Q: What does DFT-r2SCAN give for Pt<sub>3</sub>Ga<sub>7</sub> (Im-3m, No. 229)?
A: The C<sub>v</sub>(50 K) is 96 J/(mol K), the C<sub>v</sub>(100 K) is 182 J/(mol K), the C<sub>v</sub>(200 K) is 229 J/(mol K), the C<sub>v</sub>(298 K) is 240 J/(mol K), the C<sub>v</sub>(600 K) is 247 J/(mol K) and the C<sub>v</sub>(1000 K) is 249 J/(mol K).

Q: What does PBEsol+DMFT give for a (110) thin film of V<sub>2</sub>Ga (~11 Å thick, outermost Ga replaced by Ge)?
A: The electronic specific-heat coefficient γ is 16.554 mJ/(mol K²).

Q: What does DFT-r2SCAN give for FePd<sub>12</sub>Al<sub>3</sub> (P4/mmm, No. 123)?
A: The energy above the convex hull is 40 meV/atom, the cohesive energy (E<sub>coh</sub>) is 4.53 eV atom⁻¹, the N(E<sub>F</sub>) is 0.72 per eV per atom, the unrenormalized Sommerfeld coefficient γ<sub>0</sub> is 27.0 mJ/(mol K²) and the density ρ is 10.14 g/cc.

Q: What does r2SCAN, quasi-harmonic to first order, at constant pressure, with the electrons' part, if any give for ScAl<sub>2</sub>Ge (I4/mmm, No. 139)?
A: The C<sub>P</sub> (r²SCAN, T = 300 K) is 94.0 J/(mol K).

Task: estimate the DFT-r2SCAN result for Ca<sub>4</sub>MgAg (F-43m, No. 216).
Answer: energy above the convex hull 0.0 meV/atom, cohesive energy (E<sub>coh</sub>) 2.31 eV atom⁻¹, N(E<sub>F</sub>) 0.93 per eV per atom, unrenormalized Sommerfeld coefficient γ<sub>0</sub> 13.08 mJ/(mol K²) and density ρ 2.41 g/cc

Q: What does DFT-r2SCAN give for Sr<sub>2</sub>Pd<sub>4</sub>GaSb<sub>3</sub> (P-4m2, No. 115)?
A: The energy above the convex hull is 24 meV/atom, the cohesive energy (E<sub>coh</sub>) is 3.87 eV atom⁻¹, the N(E<sub>F</sub>) is 0.53 per eV per atom, the unrenormalized Sommerfeld coefficient γ<sub>0</sub> is 12.5 mJ/(mol K²), the density ρ is 7.66 g/cc and the ΔH<sub>f</sub> (incl. SOC) is -0.821 eV atom⁻¹.

Q: What does r2SCAN+rVV10 give for amorphous Zr87Sc13 oxynitride with 49% N (remark: a learned potential made the glass)?
A: The vibrational entropy (300 K) is 2.27 k_B per atom and the zero point energy E<sub>ZP</sub> is 68.4 meV/atom.

Task: estimate the DFT-r2SCAN result for Sr3Co4Ga4 (I-43m).
Answer: energy above the convex hull 137 meV/atom, cohesive energy (E<sub>coh</sub>) 3.45 eV atom⁻¹, N(E<sub>F</sub>) 0.35 per eV per atom, unrenormalized Sommerfeld coefficient γ<sub>0</sub> 9.0 mJ/(mol K²) and density ρ 5.90 g/cc

Task: estimate the r2SCAN+rVV10 result for BaPd<sub>2</sub>As (I4<sub>1</sub>/amd, No. 141).
Answer: energy above the convex hull 134 meV/atom, cohesive energy (E<sub>coh</sub>) 4.29 eV atom⁻¹, N(E<sub>F</sub>) 0.29 per eV per atom, unrenormalized Sommerfeld coefficient γ<sub>0</sub> 2.72 mJ/(mol K²) and density ρ 6.54 g/cc

Measurements on CaPd2As2 (I4/mmm) find a heat capacity of 123 J/(mol K) (300 K, relaxation calorimetry).
Q: What does r2SCAN, quasi-harmonic to first order, at constant pressure, with the electrons' part, if any give for CaPd2As2 (I4/mmm)?
A: The C<sub>P</sub> (r²SCAN, T = 300 K) is 126.0 J/(mol K).

Q: What does PBEsol+DMFT give for VB (Pnma)?
A: The electronic specific-heat coefficient γ is 1.546 mJ/(mol K²).

Task: estimate the DFT-r2SCAN result for Ti<sub>5</sub>Ga<sub>2</sub>As (Amm2, No. 38).
Answer: energy above the convex hull 0.0 meV/atom, cohesive energy (E<sub>coh</sub>) 4.68 eV atom⁻¹, N(E<sub>F</sub>) 0.58 per eV per atom, unrenormalized Sommerfeld coefficient γ<sub>0</sub> 11.04 mJ/(mol K²) and density ρ 5.85 g/cc